DFT results

compound; symmetry; theory; B_0 [GPa]; measured
TbBi2O4Cl; P4/mmm; r²SCAN; 78; -
Na2In; C2221; r²SCAN; 17; -
Mn2N; C2/m; r²SCAN; 107; -
Bi3FeMo2O12; C2/c; r²SCAN; 82; -
Ca2ZnSbAs; P21/m; r2SCAN+rVV10; 37; -
HfTi2O6; C2/m; r²SCAN; 174; -
K2AlF5; P4/mmm; r²SCAN; 31; -
Y2Sc2Ge2O; I4/mmm; r²SCAN; 98; -
HfPtAl; P-62m; r²SCAN; 175; -
Y4MgZn; P4/mmm; r²SCAN; 47; -
V4CrPt5; P4/mmm; r²SCAN; 217; -
Hf12PbGe4C6Bi; P-6; LDA; 163; -
LaMg2Zn3; P6/mmm; r²SCAN; 57; -
Mg3IrPd2In3; P-62m; r²SCAN; 92; -
ZrNi2Cu; I-4m2; SevenNet-l3i5 (machine-learned potential); 165; -
NbV2P; Cmcm; r2SCAN+rVV10; 219; -
PdV2Te6; C2/m; rVV10; 31; -
ScInPbI6; P312; PET-OMat-S (machine-learned potential); 11; -
LaCo2As2; I4/mmm; r²SCAN; 101; -
La2AgAu3Al4; P-4m2; r²SCAN; 100; -
gamma-In2Se3; P61; r2SCAN+rVV10; 28; bulk modulus 28.2 GPa (powder, synchrotron X-ray diffraction to 3 GPa)
Y2PtSn; P21/m; r²SCAN; 82; -
ScNbN2; P63/mmc; r²SCAN; 279; -
NbSiSb; P4/nmm; r²SCAN; 142; -